First-principles data

| Compound | Space group | Case | Theory | Remark | Result | experimental value |
|---|---|---|---|---|---|---|
| YAlSi | #187 | - | r2SCAN | - | calculated band gap 0.00 eV | - |
| TlNb(CN)3 | #164 | - | r2SCAN | - | largest atomic moment 0.48 μB; magnetisation 0.00 T; lead of parallel spins over the best other order -57 meV per magnetic atom | - |
| Bi2VO5 | I4mm | - | r2SCAN+U | - | net magnetic moment 0.00 μB/atom | - |
| Cs5GdO4 | #82 | - | PBE | - | density 5.14 g/cm³; energy above competing phases 32 meV/atom; cohesive energy 3.56 eV/atom | - |
| Sr2CoSbO6 | #2 | - | r2SCAN | - | magnetisation 0.00 T | - |
| RbZnP3O9 | #146 | - | DD-r2SCANH with spin-orbit coupling | - | excess of the least direct gap over the band gap by DD-r2SCANH 0.27 eV | - |
| Fe3O4 | #74 | - | r2SCAN+U | - | calculated least direct gap 0.58 eV | - |
| theta-TaN | #187 | - | PBE | - | volume 10.9 Å³/atom | volume 10.78 Å³/atom (diffraction) |
| LiBaCl3 | #20 | - | r2SCAN+rVV10 | - | density 3.39 g/cm³; cohesive energy 4.19 eV/atom | - |
| Rb2GeI2Cl4 | #139 | - | r2SCAN+rVV10 | - | formation energy -1.40 eV/atom | - |
| FeIr | #187 | - | r2SCAN | - | formation energy -0.09 eV/atom | - |
| ZnPt(CN)2 | #63 | - | r2SCAN | - | net magnetic moment 0.00 μB/atom | - |
| BaSb2Po5 | #123 | - | r2SCAN | - | width of the clear window above the lowest plasmon 0.00 eV; width of the hyperbolic range of photon energy 0.00 eV; chroma C* 3; lightness L* 97; redness a* 0.00; yellowness b* 3 | - |
| CrCl2F | #71 | - | r2SCAN+U fit to orders, Monte Carlo | - | Néel temperature by the fit to orders 28 K | - |
| CdAs2O6 | #162 | - | LDA | - | volume 10.9 Å³/atom | volume 10.91 Å³/atom (293 K, diffraction) |
| Zr2Si2AsTe | P4mm | - | r2SCAN+rVV10 | - | share of sunlight that a flat surface absorbs 49 %; plasmonic quality −ε1/ε2 at 633 nm 0.00; reflectance at 633 nm 52 % | - |
| antiperovskite Nd3InN | Pm-3m | - | PBEsol, at 300 K with vibrations | - | volume at 300 K with vibrations by PBEsol 24.80 Å³ per atom | volume 24.70 Å³/atom (diffraction) |
| rock-salt TiC | #225 | -1.5% uniaxial strain along [111], other dimensions held | MEAM (force field) | - | energy relative to the unstrained cell 3.218 meV/atom; uniaxial stress, positive in tension -6.445 GPa | - |
| SrPd2Ga | #166 | - | r2SCAN | - | density 6.99 g/cm³; cohesive energy 3.94 eV/atom; states at Fermi level 0.441 per eV per atom | - |
| B2 WMo | #221 | - | r2SCAN | - | electron-phonon coupling constant λ 0.345; electrons' mean free path at 300 K 14.57 nm | - |
| GaAs | - | -1.2% uniaxial strain along [110] | PBEsol | - | bulk modulus 72 GPa | unstrained GaAs (F-43m): bulk modulus 75.5 GPa |
| LaRhAsO | #129 | - | PBE | - | density 7.51 g/cm³; energy above competing phases -71 meV/atom; cohesive energy 5.99 eV/atom; states at Fermi level 0.61 per eV per atom | - |
| Sc2NbVC4 | #59 | - | r2SCAN | - | formation energy -0.65 eV/atom | - |
| CaMn2N2 | #119 | - | r2SCAN | - | largest atomic moment 2.79 μB; magnetisation 0.00 T; size of the spin polarisation at Fermi level 0.0 %; lead of parallel spins over the best other order -306.2 meV per magnetic atom | - |
| Cd10SeSTe8 | #6 | - | PBE | doubtful: it relaxed to a cell whose proportions differ from the given one's by over 8% | hole mass (harmonic mean over directions) 0.130 m_e; energy of mixing from Cd5STe4 and Cd5SeTe4 in the Cm structure -0.416 meV/atom | - |
| Li5CuS3 | #129 | - | HSE06 | - | calculated least direct gap 3.05 eV | - |
| Ti2CuAl | #123 | - | PBEsol | - | lowest optical phonon at the zone centre (negative if imaginary) 160.1 cm⁻¹; resistivity from phonons at 300 K (in the basal plane) 24.64 μΩ cm; resistivity from phonons at 300 K (along c) 43.32 μΩ cm; electron-phonon coupling constant λ 0.344; electrons' mean free path at 300 K 4.976 nm | - |
| CsLiH2 | #123 | - | r2SCAN | - | density 2.90 g/cm³; cohesive energy 1.92 eV/atom | - |
| MgGeN2 | R3m | -1.2% biaxial strain in the (0001) plane | PBEsol | - | elastic constant C33 317.9 GPa; elastic constant C44 49.00 GPa; energy relative to the unstrained cell 3.888 meV/atom; mean in-plane stress, positive in tension -4.179 GPa; Poisson's ratio (Hill average) 0.296; longitudinal speed of sound in a polycrystal 7.437 km/s | - |
| YAlNAs | #156 | - | PBEsol | - | density 4.248 g/cm³; mean distance to the nearest neighbour 2.117 Å; lattice constant a 3.912 Å; lattice constant c 6.042 Å; mean distance from the Y site to its 3 nearest neighbours 2.289 Å | - |
| half-Heusler TiNiGe | - | - | rSCAN | - | lowest optical phonon at the zone centre (negative if imaginary) 246.1 cm⁻¹ | - |
| BiSb3Se3Te3 | #8 | Cl replacing Se (ClSe) (next to 6 Sb), 1 in 9 | SCAN | doubtful | net spin moment of the cell 0.194 μB; largest spin moment on one atom 0.011 μB | - |